Calculated properties

monoclinic Y4GaAsS2 (P2/m), chlorine substitutional on sulfur (Cl(S)) (site 2 of 2), site fraction 1/8 / r2SCAN / D(E) averaged from about 0.4 eV below to about 0.4 eV above E_F 0.276 states/eV per atom
Zr2PtPdCu2In2 (P-4m2), neutral In-on-Pd antisite, 32-atom cell / HSE06 / D(E) averaged from about 0.4 eV below to about 0.4 eV above E_F 0.207 states/eV per atom
orthorhombic ordered PbGe0.5Si0.5 (I212121) / HSE06 / D(E) averaged from about 0.4 eV below to about 0.4 eV above E_F 0.130 states/eV per atom
trigonal intermetallic Ru5Co7 (P3m1), nickel substitutional on ruthenium (Ni(Ru)) (site 4 of 5), 20% Ni doping / optB86b-vdW / D(E) averaged from about 0.4 eV below to about 0.4 eV above E_F 1.225 states/eV per atom / spin polarization ratio near the Fermi energy -15.52 % / net μ_spin per cell 8.941 μB / maximum local spin moment 1.600 μB
monoclinic intermetallic Co2Ag2CuRh (C2/m) / r2SCAN / D(E) averaged from about 0.4 eV below to about 0.4 eV above E_F 0.604 states/eV per atom / spin polarization ratio near the Fermi energy -50.59 % / maximum local spin moment 2.139 μB
Cr5Ge3C (P63/mcm), Mo substituting for Cr (8-fold site), 1 in 20 / SCAN+rVV10 / D(E) averaged from about 0.4 eV below to about 0.4 eV above E_F 0.644 states/eV per atom / spin polarization ratio near the Fermi energy 13.06 % / net μ_spin per cell 25.08 μB / maximum local spin moment 2.177 μB
CaAgBr4 (I4/mcm) / PBEsol / D(E) averaged from about 0.4 eV below to about 0.4 eV above E_F 0.335 states/eV per atom
B2 YbZn, gold substitutional on zinc (Au(Zn)), site fraction 1/16 / r2SCAN+D3(BJ) (remark: doubtful) / D(E) averaged from about 0.4 eV below to about 0.4 eV above E_F 4.227 states/eV per atom
Ta2AuAl (Immm), Pt substituting for Au, 1 in 9 / optPBE-vdW / D(E) averaged from about 0.4 eV below to about 0.4 eV above E_F 0.617 states/eV per atom
Ta5WAl2C4 (P-3m1), neutral W vacancy, 48-atom cell / r2SCAN+SOC / D(E) averaged from about 0.4 eV below to about 0.4 eV above E_F 0.248 states/eV per atom
HfWTiN3 (P-3m1), on the lattice of HfZrTiN3 / LDA / D(E) averaged from about 0.4 eV below to about 0.4 eV above E_F 0.509 states/eV per atom
MgLaSn (P63/mmc), neutral Sn-on-Mg antisite, 36-atom cell / r2SCAN / D(E) averaged from about 0.4 eV below to about 0.4 eV above E_F 0.348 states/eV per atom
orthorhombic intermetallic Au2CuSn3 (Cmcm), platinum substitutional on gold (Pt(Au)), 12.5% Pt doping / r2SCAN / D(E) averaged from about 0.4 eV below to about 0.4 eV above E_F 0.350 states/eV per atom
monoclinic intermetallic WCr10 (C2/m), -0.5% (010) biaxial strain / HSEsol / D(E) averaged from about 0.4 eV below to about 0.4 eV above E_F 0.443 states/eV per atom
tetragonal ScAg2O4 (scandium silver oxide) (I41/a) / mBEEF (remark: doubtful: the average over energy may be far from the value at the Fermi level itself, and can even change the other way) / D(E) averaged from about 0.4 eV below to about 0.4 eV above E_F 0.513 states/eV per atom
V2SnO6 (P-31m), neutral V vacancy, 27-atom cell / PBEsol / D(E) averaged from about 0.4 eV below to about 0.4 eV above E_F 0.359 states/eV per atom / net μ_spin per cell 0.005 μB / maximum local spin moment 0.002 μB
orthorhombic intermetallic HfPdPtAu (F222) / HSE06 / D(E) averaged from about 0.4 eV below to about 0.4 eV above E_F 0.241 states/eV per atom / maximum phonon frequency at Γ (simulation cell) 182.0 cm-1
Ag2GaAl6 (C2/m), neutral O interstitial, 27-atom cell / r2SCAN (remark: doubtful) / D(E) averaged from about 0.4 eV below to about 0.4 eV above E_F 0.349 states/eV per atom
purple plague (AuAl2) (Fm-3m), iron substitutional on aluminum (Fe(Al)), site fraction 1/16 / AM05 / D(E) averaged from about 0.4 eV below to about 0.4 eV above E_F 0.365 states/eV per atom / spin polarization ratio near the Fermi energy -10.24 % / net μ_spin per cell 2.791 μB / maximum local spin moment 2.864 μB
CuGa4AlO8 (F-43m), neutral O vacancy (next to 1 Cu and 3 Ga), 28-atom cell / HSE06 / D(E) averaged from about 0.4 eV below to about 0.4 eV above E_F 0.000 states/eV per atom
orthorhombic MnAlGe (manganese aluminum germanide) (Pmmn), ↑↓↑↓ spin order / HISS / D(E) averaged from about 0.4 eV below to about 0.4 eV above E_F 0.298 states/eV per atom / maximum local spin moment 3.589 μB [lab value: MnAlGe (P4/nmm): ordered moment 1.4 μB (powder, for Mn, neutron diffraction)]
rhombohedral Ge2MnTe4 (R-3m), iron substitutional on manganese (Fe(Mn)), site fraction 1/4 / r2SCAN+rVV10 / D(E) averaged from about 0.4 eV below to about 0.4 eV above E_F 0.396 states/eV per atom / spin polarization ratio near the Fermi energy 39.77 % / net μ_spin per cell 13.95 μB / maximum local spin moment 4.015 μB
TaNbMnRu3 (I4/mmm) / PBEsol+SOC / D(E) averaged from about 0.4 eV below to about 0.4 eV above E_F 0.716 states/eV per atom / maximum local spin moment 3.544 μB / maximum absolute m_orb over all atomic sites 0.027 μB / excess enthalpy over a mechanical mixture of P4/mmm Ta2MnRu3 and P4/mmm Nb2MnRu3 -0.089 meV atom⁻¹
BaAu2Sn (P63/mmc), Cu substituting for Au, 25% Cu / HISS / D(E) averaged from about 0.4 eV below to about 0.4 eV above E_F 0.309 states/eV per atom
tetragonal intermetallic TiMoAl4 (I-4m2), neutral missing molybdenum atom (v(Mo)), 48-atom supercell / SG4 / D(E) averaged from about 0.4 eV below to about 0.4 eV above E_F 0.572 states/eV per atom
trigonal ordered Hf0.2Ti0.8SeTe (P3m1), neutral missing titanium atom (v(Ti)) (site 2 of 4), 45-atom supercell / r2SCAN+D3(BJ) / D(E) averaged from about 0.4 eV below to about 0.4 eV above E_F 0.439 states/eV per atom
orthorhombic Nb2TaIrO8 (niobium tantalum iridium oxide) (Imm2) / HSE06 / D(E) averaged from about 0.4 eV below to about 0.4 eV above E_F 0.167 states/eV per atom
trigonal SnPbGe2Te6 (P312) / r2SCAN+rVV10 / D(E) averaged from about 0.4 eV below to about 0.4 eV above E_F 0.304 states/eV per atom / maximum phonon frequency at Γ (simulation cell) 271.8 cm-1
HfZr2MoN4 (P3m1), P substituting for N (next to 3 Hf and 3 Mo), 1 in 16 / optB88-vdW / D(E) averaged from about 0.4 eV below to about 0.4 eV above E_F 0.387 states/eV per atom
tetragonal Cr2Ti2NbN5 (chromium titanium niobium nitride) (I4mm), neutral missing chromium atom (v(Cr)) (site 2 of 2), 50-atom supercell / r2SCAN (remark: not the ground state) / D(E) averaged from about 0.4 eV below to about 0.4 eV above E_F 0.308 states/eV per atom / spin polarization ratio near the Fermi energy -7.68 % / maximum local spin moment 2.524 μB
monoclinic Mo2SiP (P21/c), SL with (m, n) = (2, 2) / PBEsol (remark: doubtful: the average over energy may be far from the value at the Fermi level itself, and can even change the other way) / D(E) averaged from about 0.4 eV below to about 0.4 eV above E_F 0.525 states/eV per atom
MgPd4As2 (P1), neutral Pd interstitial, 28-atom cell / LDA / D(E) averaged from about 0.4 eV below to about 0.4 eV above E_F 0.362 states/eV per atom